{"compound": "Pt2S3 (platinum sesquisulfide)", "space_group": "R-3m, rhombohedral", "method": "r2SCAN+rVV10", "E_hull [meV/atom]": 77, "cohesive energy (E_coh) [eV/atom]": 4.69, "density of states at the Fermi level [per eV per atom]": 0.21, "unrenormalized Sommerfeld coefficient γ0 [mJ/(mol K²)]": 2.45, "D_calc [g/cm3]": 8.97, "formation energy per atom including spin-orbit coupling [eV/atom]": -0.396}
{"compound": "Ti2Cu2In", "space_group": "P4/mbm", "method": "r2SCAN meta-GGA", "E_hull [meV/atom]": 34, "cohesive energy (E_coh) [eV/atom]": 4.10, "density of states at the Fermi level [per eV per atom]": 0.25, "unrenormalized Sommerfeld coefficient γ0 [mJ/(mol K²)]": 2.90, "D_calc [g/cm3]": 7.19}
{"compound": "Y5Sb3", "space_group": "Pnma, orthorhombic", "method": "r2SCAN+rVV10", "E_hull [meV/atom]": 11, "cohesive energy (E_coh) [eV/atom]": 4.87, "density of states at the Fermi level [per eV per atom]": 0.67, "unrenormalized Sommerfeld coefficient γ0 [mJ/(mol K²)]": 12.72, "D_calc [g/cm3]": 6.01, "formation energy per atom including spin-orbit coupling [eV/atom]": -1.105, "lab value": "Y5Sb3 (P63/mcm): formation enthalpy -888.4 kJ/mol, or -1.151 eV/atom (powder, high-temperature direct synthesis calorimetry)"}
{"compound": "V2ZrC2", "space_group": "Immm, orthorhombic", "system": "at the lattice parameters of ZrNb2C2", "method": "PBEsol+DMFT", "electronic specific heat coefficient [mJ/(mol K²)]": 6.600}
{"compound": "Ni2Sn", "space_group": "P63/mmc", "method": "r2SCAN, harmonic, at constant volume", "r²SCAN-calculated harmonic lattice heat capacity Cv at 298 K [J/(mol K)]": 71.1}
{"compound": "Bi2AuSb2", "space_group": "C2/m, monoclinic", "method": "r2SCAN+rVV10", "E_hull [meV/atom]": 62, "cohesive energy (E_coh) [eV/atom]": 2.87, "density of states at the Fermi level [per eV per atom]": 0.48, "unrenormalized Sommerfeld coefficient γ0 [mJ/(mol K²)]": 5.65, "D_calc [g/cm3]": 10.2, "formation energy per atom including spin-orbit coupling [eV/atom]": 0.023}
{"compound": "Pd3CuZn2", "space_group": "Cmmm", "method": "r2SCAN meta-GGA", "E_hull [meV/atom]": 7, "cohesive energy (E_coh) [eV/atom]": 3.66, "density of states at the Fermi level [per eV per atom]": 0.30, "unrenormalized Sommerfeld coefficient γ0 [mJ/(mol K²)]": 4.20, "D_calc [g/cm3]": 10.43}
{"compound": "Sn6Au3Pd", "space_group": "P3m1, trigonal", "method": "PBEsol+DMFT", "electronic specific heat coefficient [mJ/(mol K²)]": 8.47}
{"compound": "LuCeSe2", "space_group": "R-3m, rhombohedral", "method": "r2SCAN meta-GGA", "E_hull [meV/atom]": 0.0, "cohesive energy (E_coh) [eV/atom]": 5.32, "density of states at the Fermi level [per eV per atom]": 0.66, "unrenormalized Sommerfeld coefficient γ0 [mJ/(mol K²)]": 6.20, "D_calc [g/cm3]": 7.97}
{"compound": "Zn3CaO4", "space_group": "Cm, monoclinic", "method": "r2SCAN meta-GGA", "Cv (T = 50 K) [J/(mol K)]": 32.0, "Cv (T = 100 K) [J/(mol K)]": 73.6, "Cv (T = 200 K) [J/(mol K)]": 132.0, "Cv (T = 298 K) [J/(mol K)]": 161.6, "Cv (T = 600 K) [J/(mol K)]": 188.8, "Cv (T = 1000 K) [J/(mol K)]": 195.2}
{"compound": "Pt4CsO8", "space_group": "R-3m, rhombohedral", "method": "r2SCAN meta-GGA", "E_hull [meV/atom]": 37, "cohesive energy (E_coh) [eV/atom]": 4.27, "density of states at the Fermi level [per eV per atom]": 0.53, "unrenormalized Sommerfeld coefficient γ0 [mJ/(mol K²)]": 16.2, "D_calc [g/cm3]": 7.16, "formation energy per atom including spin-orbit coupling [eV/atom]": -0.744}
{"compound": "Li3Cs2I5", "space_group": "C2/m, monoclinic", "method": "r2SCAN+rVV10", "Cv (T = 50 K) [J/(mol K)]": 150, "Cv (T = 100 K) [J/(mol K)]": 196, "Cv (T = 200 K) [J/(mol K)]": 230, "Cv (T = 298 K) [J/(mol K)]": 240, "Cv (T = 600 K) [J/(mol K)]": 247, "Cv (T = 1000 K) [J/(mol K)]": 248}